Computed values

Nd3UO6Cl3 (space group P63/m), at 300 K by r2SCAN -> median speed (heat carriers along the best direction) 2.0 km/s, median lifetime (heat carriers along the best direction) 3.7 ps
Zr5SiSb3 (space group P63/mcm) by r2SCAN -> unscreened plasma energy of free electrons 2.59 eV, least unscreened plasma energy over polarisations 2.28 eV, lowest plasmon 17.66 eV, plasmonic quality −ε1/ε2 at 633 nm 0.18, sunlight absorbed by an opaque piece 43 %, daylight through a 10 nm film 28 %
ThCr2Si2-type BaZn2As2 by HSE06 + SOC -> undoped conductivity over relaxation time (a, 300 K) 0.0053 ×10¹⁸ per Ω m s, undoped conductivity over relaxation time (a, 600 K) 0.20 ×10¹⁸ per Ω m s, undoped conductivity over relaxation time (a, 900 K) 0.93 ×10¹⁸ per Ω m s, undoped conductivity over relaxation time (c, 300 K) 0.0067 ×10¹⁸ per Ω m s, undoped conductivity over relaxation time (c, 600 K) 0.22 ×10¹⁸ per Ω m s, undoped conductivity over relaxation time (c, 900 K) 0.81 ×10¹⁸ per Ω m s
Ag2Cr3SbS8 (space group R-3m), at 300 K by r2SCAN -> lattice thermal conductivity (a) 4.7 W/(m K), lattice thermal conductivity (b) 4.7 W/(m K), lattice thermal conductivity (c) 4.5 W/(m K)
Cu2CdSiTeS3 (space group Cm) by r2SCAN -> formation energy -0.50 eV per atom
LiNpMo2O8 (space group C2) by r2SCAN+U -> site moments (Np) 3.44 μB
InSiTe3, 2D sheet by HSE06 -> mean electron effective mass 0.34 electron masses
Ba5BiSbO2 (space group P4/mmm) by r2SCAN+rVV10 -> computed least direct gap 0.57 eV, computed band gap with spin-orbit coupling 0.30 eV
Ba2CrSbO6 (space group Fm-3m), +0.75% biaxial strain in the (111) plane by HSE06 -> computed band gap 2.68 eV
Ce8CoS17 (space group C2/m) by r2SCAN -> mean Bader basin volume (Ce) 18.1 Å³, mean Bader basin volume (Co) 9.6 Å³, mean Bader basin volume (S) 25.1 Å³
Li2C2 (lithium carbide) (space group Immm) by r2SCAN -> mean phonon frequency (Li) 360 cm-1, mean phonon frequency (C) 555 cm-1
Ba2FeUO6 (space group Fm-3m), at 300 K by r2SCAN+U -> cubic forces at classical thermal displacements percent of harmonic 14, four phonon percent of heat carrying phonons scattering 13, tunnelling percent of conductivity 8
ZrCoGe (space group Pnma), +1% biaxial strain in the (001) plane, other dimensions held by r2SCAN -> mean distance to the nearest neighbour 2.515 Å, shortest distance from Zr to its first shell of neighbours 2.736 Å, longest distance from Zr to its first shell of neighbours 3.517 Å
rutile tin dioxide by r2SCAN (remark: without LO-TO splitting) -> highest zone-center phonon frequency 764 cm⁻¹ [measured: highest zone-centre phonon = 779.5 cm⁻¹ (rutile, powder, 80 K, Raman spectroscopy)]
LuAuO2 (space group R-3m) by PBEsol -> static dielectric constant 12.2
Ti3Sn (space group Pm-3m), +0.5% uniaxial strain along [111] by r2SCAN -> lowest optical phonon at the zone centre (negative if imaginary) 160.1 cm⁻¹
PtAl(111) [P213]/BAs(111)A [F-43m], fit 4 by r2SCAN+rVV10 (remark: this method failed a lab check: work of separation) -> work of separation 3.47 J/m²
NaCoRhF6 (space group P312) by r2SCAN+U shifted to the HSE06 gap -> refractive index at 589 nm (across c) 1.61, refractive index at 589 nm (along c) 1.54
CuAu3Zn (space group C2/c) by r2SCAN -> formation energy -0.13 eV per atom
TiAg4 (space group I4/m) by r2SCAN -> formation energy 0.05 eV per atom
La6UO12 (space group R-3) by r2SCAN -> highest polar longitudinal frequency 611 cm-1
HfS2 (hafnium disulfide) (space group P-3m1), on the lattice of HfSe2 by r2SCAN+D3(BJ) -> elastic constant C33 6.55 GPa, elastic constant C44 5.00 GPa, Poisson's ratio (Hill average) 0.116
2H-molybdenum disulfide by r2SCAN -> mean electronic permittivity 11.70, mean static permittivity 11.8, mean polar phonon 50 meV, mean phonon 37 meV [measured: electronic permittivity = 6.25 (2H, along c, infrared reflectivity), static permittivity = 6.28 (2H, single crystal, along c, 298 K, derived from single-oscillator fit, infrared reflectance)]
MgBi2O4 (space group C2/m), on the lattice of CdBi2O4 by HSE06 -> computed smallest direct gap 3.197 eV, hole mass (harmonic mean over directions) 1.262 m_e